Calculated properties

| crystal | space group | case | functional | remark | V/N [Å³ per atom] | expt. |
|---|---|---|---|---|---|---|
| L12 PdNi₃ | - | - | r2SCAN | - | 11.7 | - |
| CuPtNiFe | I-4m2 | - | r2SCAN | - | 12.4 | - |
| cobalt sulfoantimonide (CoSbS) | Pbca | - | r2SCAN | - | 16.8 | volume 16.90 Å³/atom (diffraction) |
| Al₅N₃PAs | R3m | P = 10 GPa | r2SCAN | doubtful: the cell's symmetry or starting geometry may have kept it from a lower structure | 12.8 | - |
| Ni₃Rh | P6₃/mmc | - | SevenNet-0 (machine-learned potential) | - | 11.8 | - |
| Fe3CuBi4Te4 | Pm | - | PBEsol | not the ground state | 29.2 | - |
| CdHgNa₂F₆ | P2₁/c | - | r2SCAN | - | 14.3 | - |
| SnNpBa₂S₆ | P2₁/c | - | r2SCAN+rVV10 | - | 26.1 | - |
| AlNiHf₄ | I422 | - | PET-OMat-S (machine-learned potential) | - | 19.1 | - |
| Ba₄P₂O | I4/mmm | - | r2SCAN+rVV10 | - | 31.3 | - |
| Co₈MoWNb₂ | P3m1 | - | r2SCAN+rVV10 | doubtful: a missing or small moment may come from starting with too little spin, or none | 12.0 | - |
| NbCr₃Li₂O₈ | P6₃mc | - | r2SCAN+U | - | 10.1 | - |
| FeRuSi4 | P4/mmm | 1 + 1 superlattice | PET-OMat-S (machine-learned potential) | - | 13.6 | - |
| TlNa₃Cl₄ | Pmmm | - | r2SCAN+rVV10 | - | 24.9 | - |
| Nb₂LuYO₈ | C2 | (1+1) SL | PBEsol | - | 11.9 | - |
| wurtzite gallium monoarsenide | - | - | r2SCAN+rVV10 | - | 22.5 | GaAs (F-43m): volume 22.59 Å³/atom (diffraction) |
| CsKPdCl4 | Pmmm | - | LDA | - | 29.3 | - |
| Co₃MnHf₂ | R-3m | - | r2SCAN | - | 14.1 | - |
| C₆Cl₄O₂ | P2₁/c | +3% isotropic strain within the (001) plane | CHGNet 0.3.0+D3(BJ) (machine-learned potential) | doubtful: it relaxed to a cell whose proportions differ from the given one's by over 8% | 16.4 | unstrained C6Cl4O2 (P21/c): volume 17.01 Å³/atom (100 K, diffraction) |
| CdZnBeTe₃ | Cc | - | HSE06 | - | 28.4 | - |
| In2Al5P3As4 | R3m | - | PBEsol | - | 23.2 | - |
| CaSr₂F₆ | I4/mmm | - | r2SCAN | - | 15.2 | - |
| MnFeAl2 | P4/mmm | +2% biaxial strain in the (100) plane | r2SCAN | - | 12.8 | - |
| Na2Ag3F8 | P-1 | - | r2SCAN | - | 15.3 | - |
| caesium hexafluoroaluminate (Cs₃AlF₆) | R-3 | - | r2SCAN | - | 19.9 | Cs3AlF6 (Fm-3m): volume 20.26 Å³/atom (diffraction) |
| wurtzite indium mononitride | - | - | r2SCAN0 | - | 15.2 | volume 15.39 Å³/atom (diffraction) |
| AlAu₅Li | P4/mmm | - | OFR2 | - | 16.9 | - |
| ZnMgGeS₄ | I-4 | -1.2% uniaxial deformation along [110] | PBEsol | - | 21.1 | - |
| CuMnSn2Se5 | Cmc21 | - | r2SCAN | - | 23.4 | - |
| Ni₁₇Ta₄Te₄ | P4mm | - | r2SCAN | - | 14.4 | - |
| FeBa₂S₃ | Pnma | - | r2SCAN+rVV10 | - | 26.3 | - |
| GaLaSe₂ | P2₁/m | - | r2SCAN | - | 25.1 | - |